DFT results

We ran DFT-r2SCAN on TaNi<sub>2</sub> (Fd-3m, cubic) (spin-unpolarized) and found that its rigidity modulus is 106 GPa and its modulus of elasticity in tension is 277 GPa.

We ran DFT-r2SCAN on Lu<sub>2</sub>IrGeTe (R3m, rhombohedral) and found that its magnetic moment is 0.00 Bohr magnetons per atom.

We ran revPBE on a (110) slab of TiCo<sub>2</sub>Mn (Fm-3m, cubic) (slab thickness = 6.0 Å) (remark: doubtful: it includes the strain energy of another functional's geometry) and found that its surface energy γ is 2.27 J m-2.

Measurements on Ba2ScReO6 (Fm-3m) find an ordered moment of 0.52 μB (powder, for Re, 6 K, elastic neutron scattering). When Ba<sub>2</sub>ScReO<sub>6</sub> (Fm-3m, cubic) is calculated with DFT-PBE, the max. atomic moment is 0.70 μB, the μ<sub>0M</sub> is 0.00 T, the magnitude of the spin polarization at the Fermi level is 0.0 % and the magnetic energy difference ΔE = E<sub>other</sub> − E<sub>FM</sub> (lowest-energy other order) is -60 meV per magnetic atom.

When PbSi<sub>3</sub>O<sub>8</sub> (Immm, orthorhombic) is calculated with DFT-PBEsol, the theoretical bandgap energy is 2.01 eV.

When orthorhombic BaPbO<sub>3</sub> (species: O2, start: crystal) is calculated with DFT-PBE, the ΔE for O<sub>2</sub> release is 1.47 eV per molecule and the mass loss as O<sub>2</sub> in the first decomposition step is 1.4 %.

We ran DFT-r2SCAN on VCrH<sub>2</sub> (R-3m, rhombohedral) (spin-unpolarized) and found that its volume is 7.1 Å3/atom.

When a (0001) slab of VAlO<sub>3</sub> (R-3, rhombohedral) (slab thickness = 4.5 Å) is calculated with DFT-r2SCAN (remark: doubtful: it includes the strain energy of another functional's geometry), the surface energy γ is 1.82 J m-2.

As measured, TaON (P21/c) has a band gap of 2.5 eV (approximate value). When TaON (R-3m, rhombohedral) is calculated with DFT-HSE06, the theoretical bandgap energy is 2.29 eV.

When Tl<sub>3</sub>NbO<sub>4</sub> (P321, trigonal) is calculated with DFT-r2SCAN, the formation energy from the elements is -1.70 eV atom⁻¹.

Measurements on TiPd3 (Pm-3m) find a volume of 13.94 Å³/atom (diffraction). We ran DFT-PBEsol on L12 TiPd<sub>3</sub> (Pm-3m, cubic) and found that its volume is 14.5 Å3/atom.

Experiment gives Sb (trigonal, R-3m) at ambient pressure a = 4.307, c = 11.273 Å and a density of 6.62 g/cm³ (293 K). When gray antimony (Sb) (at 2 GPa) is calculated with DFT-PBEsol, the lattice parameter along the a axis is 4.284 Å, the length of lattice vector c is 10.79 Å, the ρ is 7.072 g cm⁻³, the ⟨d<sub>NN</sub>⟩ is 2.920 Å, the shortest Sb–neighbor distance in the first coordination shell is 2.920 Å and the distance from antimony to the furthest atom in its first coordination sphere is 3.210 Å.

We ran DFT-r2SCAN on beta′-MgAg and found that its DOS near E<sub>F</sub> (about ±0.4 eV) is 0.271 states/eV per atom.

We ran DFT-PBE on LiCuCl<sub>2</sub> (P3m1, trigonal) and found that its total (electronic + ionic) dielectric constant is 6.2.

We ran PBEsol+DMFT at 600 K with a fixed double counting, paramagnetic on Mn4Ni4SnAs3 (I-42m) (double counting: fixed, kelvin: 600) and found that its gap in the paramagnetic DMFT spectral function is 0.0 eV, its largest long-lived local moment of the paramagnet along a single axis from dynamical mean-field theory is 3.7 μB and its largest unscreened (instantaneous) local moment along one axis within DMFT is 3.80 μB.

We ran r2SCAN+rVV10 fit to orders, Monte Carlo on W3Mo2Se6Cl6 (P31m) (transition: Néel) and found that its T_N (fit to magnetic configurations) is 477 K.

We ran SevenNet-0 (machine-learned potential) on a (010) slab of CoAuSi<sub>2</sub> (Pmn2<sub>1</sub>, orthorhombic) (slab thickness = 11.0 Å) and found that its surface energy γ is 0.71 J m-2.

We ran DFT-HSE06 on SrSiH<sub>6</sub> (R-3m, rhombohedral) and found that its theoretical bandgap energy is 2.97 eV.

When BaNi2F6 (P-31m) is calculated with r2SCAN+U (remark: the magnetic order is undecided), the magnetic moment is 0.44 Bohr magnetons per atom.

We ran r2SCAN+rVV10 on AlCl6KRb2 (No. 225) and found that its volume is 28.3 Å3/atom.

When GaCrO<sub>3</sub> (R3c, rhombohedral) is calculated with DFT-PBE, the ρ is 5.63 g cm⁻³, the ΔE vs. competing phases is 44 meV per atom and the cohesive energy E<sub>c</sub> is 5.08 eV atom⁻¹.

When NbCo<sub>2</sub>Al (P4/mmm, tetragonal) is calculated with DFT-PBEsol, the ρ(300 K) is 21.1 μΩ-cm.

We ran TPSS on O substituting for F in alpha-quartz BeF2 (P3121) (16.7% O) and found that its theoretical widest band gap in the vicinity of the Fermi level is 5.879 eV and its theoretical electronic gap between occupied and empty levels is 1.765 eV.

When Na<sub>2</sub>FeF<sub>4</sub> (Pbam, orthorhombic) (transition: Curie) is calculated with r2SCAN+U fit to orders, the paramagnetic Curie temperature θ<sub>p</sub> by total-energy mapping of magnetic orders is 7 K.

We ran r2SCAN+rVV10 on CsB2AsO6 (Ima2) and found that its ρ is 4.56 g cm⁻³, its ΔE vs. competing phases is 106 meV per atom and its cohesive energy E<sub>c</sub> is 5.43 eV atom⁻¹.

When S substituting for Te (site 2 of 4) in WMo3Se4Te4 (P3m1) (1 in 12) is calculated with MACE-MPA-0 (machine-learned potential) (remark: doubtful: it includes the strain energy of another functional's geometry), the energy of substitution is -0.74 eV.

When LiInSi (F-43m) is calculated with DFT-PBEsol (remark: without LO-TO splitting), the ω<sub>max</sub>(Γ) is 293 cm-1.

We ran PET-OMAD-S (machine-learned potential) on SrHfCu8Ge2 (Cmmm) (-1.6% biaxial strain in the (010) plane) and found that its total energy per atom referenced to zero strain is 4.885 meV per atom and its mean in-plane stress (negative in compression) is -3.496 GPa.

We ran DFT-PBE on ScTi<sub>2</sub>B<sub>2</sub>N<sub>2</sub> (R-3m, rhombohedral) and found that its rigidity modulus is 203 GPa and its modulus of elasticity in tension is 477 GPa.

When LaHTe (P-6m2, hexagonal) is calculated with r2SCAN+rVV10, the formation energy from the elements is -1.51 eV atom⁻¹.

When Ti2Mn3Pt5Sb5 (Imm2) is calculated with DFT-r2SCAN, the volume is 20.1 Å3/atom.

When CaC2-type BaO<sub>2</sub> (at 5 GPa) is calculated with DFT-PBEsol, the frequency of the lowest Γ-point optical mode (negative values denote imaginary frequencies) is 193.2 cm-1, the average κ<sub>L</sub> at room temperature is 6.752 W/m·K, the κ<sub>L</sub> (⊥ c, 300 K) is 6.910 W/m·K, the lattice thermal conductivity in the c direction at room temperature is 6.435 W/m·K and the isotopically pure lattice thermal conductivity κ<sub>pure</sub> at room temperature, averaged over x, y and z is 6.777 W/m·K.